Computed values

1. hexagonal CaIn2P2 (P63/mmc), hole carriers: HSE06+SOC Seebeck coefficient at 600 K (doping 1e+18 per cm³) 448 μV/K, Seebeck coefficient at 600 K (doping 1e+19 per cm³) 254 μV/K, Seebeck coefficient at 600 K (doping 1e+20 per cm³) 93 μV/K
2. triclinic C17H14BrMnN2O4S (P-1): r²SCAN+rVV10 mean Bader charge (Br) -0.58 e
3. tetragonal CrMg3 (I4/mmm): PBEsol+DMFT largest lasting moment of a d shell in the paramagnet 4.109 μB, largest instantaneous moment of a d shell 4.195 μB
4. cubic CaLa12Co6 (Im-3): r2SCAN Curie Weiss temperature 153 K
5. BaSi2O5 (P21/c): r2SCAN volume 14.6 Å³ per atom [experiment: BaSi2O5 (Pnma): volume = 15.05 Å³/atom (diffraction)]
6. monoclinic Rb3LiCe2O6 (C2/m): r2SCAN hole mass (at 8° from the normal to the bc plane) 3.2 m_e, hole mass (along b) 4.2 m_e, hole mass (at 8° from c) 7.0 m_e
7. tetragonal Tl4BiSb3 (I4/mmm): HSE06+D3(BJ) volume 27.6 Å³ per atom
8. rhombohedral SrAu2Cd (R-3m): SevenNet-0 (machine-learned potential) lowest optical phonon at the zone centre (negative if imaginary) 44.63 cm⁻¹
9. monoclinic Na2ZrTeSe2 (C2/m): HSE06 calculated band gap 1.65 eV
10. monoclinic NpV2PoO8 (Cm): r²SCAN+U site moments (Np) 3.22 μB
11. orthorhombic Mg2VN3 (Cmc21), substitutional Ni on the Mg site: r²SCAN with HSE06 band edges (remark: further charges may be stable) zero phonon line (electron capture at charge +1) 1.94 eV, relaxation energy (electron capture at charge +1) 0.43 eV, mean phonon energy (electron capture at charge +1) 77 meV, lower bound on the Huang Rhys factor (electron capture at charge +1) 5.5, classical barrier to nonradiative capture (electron capture at charge +1) 1.34 eV, emission peak if radiative (electron capture at charge +1) 1.51 eV
12. cubic Fr2TlInCl6 (Fm-3m): PBEsol+SOC volume 33.2 Å³ per atom
13. tetragonal SrMgGaSn2 (I-4m2): r2SCAN absorption of a small sphere in water (400 to 700 nm) 11 μm²/μm³, absorption of a small sphere in water (700 to 1350 nm) 5.3 μm²/μm³
14. chalcopyrite BeSiN2 (I-42d), substitutional Li on the Be site: r²SCAN with HSE06 band edges (remark: further charges may be stable) zero phonon line (electron capture at charge 0) 3.52 eV, relaxation energy (electron capture at charge 0) 0.79 eV, mean phonon energy (electron capture at charge 0) 96 meV, lower bound on the Huang Rhys factor (electron capture at charge 0) 8.2, classical barrier to nonradiative capture (electron capture at charge 0) 2.36 eV, emission peak if radiative (electron capture at charge 0) 2.73 eV
15. monoclinic ScHf3Pt4 (Pm): r2SCAN interband ε2 (0.5 eV) 61, interband ε2 (0.75 eV) 40, interband ε2 (1 eV) 29, interband ε2 (1.25 eV) 20, interband ε2 (1.5 eV) 17, interband ε2 (2 eV) 17
16. Co2Ge3 (P-3m1), (10-10) surface: r2SCAN surface energy 0.75 J/m²